First-principles data

Co3Zn4 (space group R-3m, #166) by SevenNet-l3i5 (machine-learned potential) (remark: doubtful: the cells may differ in a second way, such as a distortion that only some of them made, so their differences needn't come from the stated change) => mean atomic volume 12.7 Å³ per atom
hafnium tritelluride (space group P21/m, #11) by r²SCAN+rVV10 => mean atomic volume 29.1 Å³ per atom
In2GaP2Sb (space group I-4m2, #119) by r²SCAN+rVV10 => mean atomic volume 26.3 Å³ per atom
Rb2NaHgF6 (space group Fm-3m, #225) by r²SCAN+SOC => mean atomic volume 16.9 Å³ per atom
α-titanium silicocarbide by DFT (r2SCAN) => mean atomic volume 12.0 Å³ per atom [expt.: volume 11.96 Å³/atom (diffraction)]
Sc5MgSn3 (space group P63/mcm, #193) by DFT (r2SCAN) => mean atomic volume 22.5 Å³ per atom
Mg2Si (space group P4/nmm) by DFT (r2SCAN) => mean atomic volume 19.8 Å³ per atom [expt.: Mg2Si (Fm-3m): volume 21.22 Å³/atom (diffraction)]
ordered InP0.6Sb0.4 (space group Imm2, #44), biaxially strained by +4.5% in the (001) plane by DFT (PBEsol) => mean atomic volume 29.7 Å³ per atom
Cs2YPuSe4 (space group P2/m) by r²SCAN+rVV10 => mean atomic volume 32.8 Å³ per atom
clinopyroxene LiCrGe2O6 (space group P21/c, #14) by PBE0 => mean atomic volume 10.9 Å³ per atom [expt.: volume 10.79 Å³/atom (295 K, diffraction)]
Au2AgIn (space group Pmmn, #59) by DFT (r2SCAN) => mean atomic volume 18.4 Å³ per atom
AlSiCN (space group P3m1, #156) by DFT (r2SCAN) => mean atomic volume 10.6 Å³ per atom
hafnium orthosilicate (space group I41/amd, #141), biaxially strained by -0.5% in the (001) plane by MACE-MPA-0 (machine-learned potential) => mean atomic volume 10.9 Å³ per atom [expt.: unstrained HfSiO4 (I41/amd): volume 10.73 Å³/atom (diffraction)]
GaAl3N2Sb2 (space group P3m1, #156) by HISS+SOC => mean atomic volume 17.8 Å³ per atom
In2GeSb2Te7 (space group P-3m1, #164) by r²SCAN+rVV10 => mean atomic volume 31.1 Å³ per atom
MnFe2Ga3 (space group Cmmm, #65) by DFT (PBEsol) => mean atomic volume 12.5 Å³ per atom